tetragonal V8Ir in I4/mmm
functional: r2SCAN
magnetization: 0.080 T
spin polarization at the Fermi level: -10 %

rhombohedral BaAu9Sb2 in R-3m
functional: r2SCAN
orbital-resolved DOS at EF for Ba 5d (eV⁻¹ per Ba atom): 0.51
orbital-resolved DOS at EF for Au 5d (eV⁻¹ per Au atom): 0.077
orbital-resolved DOS at EF for Sb 5s (eV⁻¹ per Sb atom): 0.017
orbital-resolved DOS at EF for Sb 5p (eV⁻¹ per Sb atom): 0.59

orthorhombic TaVO5 in Pnma
functional: r2SCAN
volume per atom: 16.4 A^3/atom
experiment: volume = 16.19 Å³/atom (diffraction)

orthorhombic Pd5CuAu6 in Immm
functional: r2SCAN
400–700 nm absorption cross section per volume of a sphere in water in the small-particle limit: 20 μm²/μm³
700–1350 nm absorption cross section per volume of a sphere in water in the small-particle limit: 5.3 μm²/μm³

MnPt3O6 in Cmmm
functional: r2SCAN+U
ΔE to next VB (same spin): 0.46 eV

orthorhombic La3Rh2Ga2 in Pbcm
functional: r2SCAN
Ga 4s orbital occupancy per atom: 1.2
band center ε_4s − EF of occupied Ga states: -6.37 eV
Ga 4p orbital occupancy per atom: 2.1
band center ε_4p − EF of occupied Ga states: -1.89 eV

triclinic Cu55Au4Si7 in P-1
functional: r2SCAN
theoretical density: 9.42 g/cm3
E_hull (compound itself excluded from the hull): 33 meV atom⁻¹
cohesive energy (E_coh): 3.97 eV per atom
DOS(EF): 0.27 per eV per atom

CaCdCl4 in P2/m
functional: r2SCAN+rVV10
Bader volume averaged over Ca sites: 13.0 Å³
Bader volume averaged over Cd sites: 16.1 Å³
Bader volume averaged over Cl sites: 31.6 Å³

hexagonal Ti6AuAs2 (10-10) in P-62m, 18.2-Å-thick slab
functional: r2SCAN
surface energy σ: 1.96 J m⁻²

monoclinic K2Sc2TiS6 in C2/m
functional: r2SCAN
E_above_hull: 0.0 meV atom⁻¹
cohesive energy (E_coh): 4.82 eV per atom
theoretical density: 2.58 g/cm3

triclinic NbAsO4 in P-1
functional: HSE06
calculated minimum direct energy gap: 3.38 eV
calculated electronic band gap Eg with SOC included: 3.37 eV

orthorhombic HfB in Cmcm
functional: r2SCAN
intraband plasma frequency: 5.14 eV
vF,rms: 5.80 ×10⁵ m/s
electrical resistivity times electron MFP: 11.2 ×10⁻¹⁶ Ω m²
minimum plasma frequency: 3.61 eV
maximum plasma energy ħω_p: 6.98 eV
best-axis ρλ: 6.17 ×10⁻¹⁶ Ω m²

orthorhombic Mg6NiAg5 in Immm
functional: r2SCAN
second-order elastic constant C44: 57.2 GPa
second-order elastic constant C55: 14.4 GPa
second-order elastic constant C66: 55.2 GPa

H-LaBO3 in P2_1/m, 300 K
functional: r2SCAN
100 × F_cubic/F_harmonic at classical thermal displacements: 14
percent 4-phonon contribution to τ⁻¹ of heat-carrying phonons: 19
coherence contribution to lattice thermal conductivity in percent: 15

rhombohedral ScInSe2 in R3m, hydrogen in an interstitial position
functional: r2SCAN+rVV10 with HSE06 band edges
ε(0/-) − Ev: 0.00 eV
Ec − ε(0/-): 0.39 eV

BaSrGa3 in Cmcm
functional: r2SCAN
EFG tensor eigenvalue Vzz for Ba: -3.42 ×10²¹ V/m²
Ba-site field-gradient asymmetry parameter: 0.71
magnitude of the Ba quadrupole coupling constant: 19.5 MHz
frequency of the uppermost Ba NQR line: 10.5 MHz
EFG tensor eigenvalue Vzz for Sr: -0.83 ×10²¹ V/m²
Sr-site field-gradient asymmetry parameter: 0.70